{"compound": "TlCdInI₆", "space_group": "P312", "method": "r²SCAN+rVV10", "calculated band gap [eV]": 1.53}
{"compound": "C11b Ti₂Pd", "method": "MVS", "calculated band gap [eV]": 0.00}
{"compound": "Ga₂Te₃ (gallium(III) telluride)", "space_group": "I4₁md", "experiment": "Ga2Te3 (defect zincblende, F-43m): band gap = 1.35 eV", "method": "HSE06", "calculated band gap [eV]": 1.64}
{"compound": "PdAuO2", "space_group": "R-3m", "method": "PBEsol", "calculated band gap [eV]": 0.00}
{"compound": "Ag₃(AsF₆)I₂", "space_group": "C2/m", "method": "HSE06", "calculated band gap [eV]": 2.82}
{"compound": "CdGeN₂ (cadmium germanium nitride)", "space_group": "R3m", "method": "r²SCAN+rVV10", "calculated band gap [eV]": 0.00}
{"compound": "CsCl-type cobalt monosilicide", "system": "(001)-plane biaxial strain: -2.25%, cell clamped out of plane", "method": "r²SCAN+SOC", "calculated band gap [eV]": 0.00}
{"compound": "CoRhPd₄", "space_group": "C2/m", "method": "r²SCAN", "calculated band gap [eV]": 0.00}
{"compound": "Cs₂BaClI₃", "space_group": "Immm", "method": "mBJ", "calculated band gap [eV]": 5.12}
{"compound": "CuSi₁₅N₃₂", "space_group": "R3̄", "method": "HSE06", "calculated band gap [eV]": 0.64}
{"compound": "GeₓPb₁₋ₓSe (x = 0.75)", "space_group": "Pnma", "system": "random substitutional alloy", "method": "HSE06", "calculated band gap [eV]": 1.45}
{"compound": "Ba₂ScWO₆", "space_group": "R3̄m", "method": "HSE06", "calculated band gap [eV]": 0.60}
{"compound": "Mg2RhIrIn2", "space_group": "P42/nnm", "method": "LDA", "calculated band gap [eV]": 0.00}
{"compound": "RbVO3", "space_group": "Pbcm", "experiment": "band gap = 3.1 eV (powder, 295 K, diffuse reflectance)", "method": "G0W0 with spin-orbit coupling", "calculated band gap [eV]": 5.85}
{"compound": "C5H6AgN3O3", "space_group": "P1", "method": "r²SCAN+rVV10", "calculated band gap [eV]": 2.66}
{"compound": "Ta6FeAl2", "space_group": "P-62m", "method": "vdW-DF2", "calculated band gap [eV]": 0.00}
{"compound": "MgCdSi₂P₄", "space_group": "Pc", "method": "HSE06", "calculated band gap [eV]": 2.46}
{"compound": "C₂₄H₁₈Cl₄Mn₂N₁₂", "space_group": "P1̄", "method": "r²SCAN+rVV10", "calculated band gap [eV]": 1.08}
{"compound": "Na₂MnSn₂S₆", "space_group": "C2/m", "method": "HSE06", "calculated band gap [eV]": 1.81}
{"compound": "MoSSe", "space_group": "Cm", "experiment": "MoSSe (P3m1): band gap = 1.96 eV (film, 1 layer, 13 K, scanning tunnelling spectroscopy)", "method": "LDA", "calculated band gap [eV]": 0.71}
{"compound": "SiS2", "space_group": "P42/mnm", "method": "HSE06", "calculated band gap [eV]": 0.84}
{"compound": "In₃Al₁₃S₂₁", "space_group": "Cm", "method": "HSE06", "calculated band gap [eV]": 3.76}
{"compound": "ScPaTiO6", "space_group": "P-31c", "method": "HSE06", "calculated band gap [eV]": 4.33}
{"compound": "La₃Ag₅", "space_group": "Fdd2", "method": "r²SCAN", "calculated band gap [eV]": 0.00}
{"compound": "rhombohedral antimony selenide", "space_group": "R3̄m", "experiment": "Sb2Se3 (orthorhombic, Pnma): band gap = 1.2 eV (0 K, approximate)", "method": "GW (G₀W₀@HSE06)", "calculated band gap [eV]": 0.42}
{"compound": "NASICON-type rubidium zirconium phosphate", "method": "HSE06", "calculated band gap [eV]": 6.33}
{"compound": "PbMgZn₂Se₂Te₂", "space_group": "Cm", "method": "B1WC", "calculated band gap [eV]": 1.78}
{"compound": "CaBiGaO₄", "space_group": "Cmcm", "method": "HSE06", "calculated band gap [eV]": 2.76}
{"compound": "PdNi₂Zn", "space_group": "P4/mmm", "method": "PBEsol", "calculated band gap [eV]": 0.00}
{"compound": "AcGaO₃", "space_group": "R3̄c", "method": "r²SCANh", "calculated band gap [eV]": 4.84}
{"compound": "CaZn(AsO₄)F", "space_group": "C2/c", "method": "r²SCAN", "calculated band gap [eV]": 4.01}
{"compound": "Cs₃AuI₂", "space_group": "P3̄m1", "method": "HSE06", "calculated band gap [eV]": 3.75}